Computed values

Calculations on InCoLa3 (P6_3/mmc, no. 194) with r2SCAN yield a formation enthalpy of -0.34 eV/atom.

With r2SCAN, we obtain for LaN2 (C2/c, no. 15) a 11 component of the elastic stiffness tensor in Voigt notation of 208 GPa, a 12 component of the elastic stiffness tensor in Voigt notation of 71.0 GPa, a 13 component of the elastic stiffness tensor in Voigt notation of 74.4 GPa, a 22 component of the elastic stiffness tensor in Voigt notation of 153 GPa, a 23 component of the elastic stiffness tensor in Voigt notation of 85.5 GPa and a 33 component of the elastic stiffness tensor in Voigt notation of 151 GPa.

In experiments on C14H6Ag2N2NiO10 (P-1), the volume is 11.12 Å³/atom (298 K, diffraction). With r2SCAN+rVV10, we obtain for C14H6Ag2N2NiO10 (P-1, no. 2) a mean atomic volume of 10.4 Å3/atom.

As measured, MoZnSr2O6 (I4/m) has a volume of 12.46 Å³/atom (diffraction). Calculations on cubic double perovskite MoZnSr2O6 (without spin polarization) with r2SCAN yield a mean atomic volume of 12.5 Å3/atom.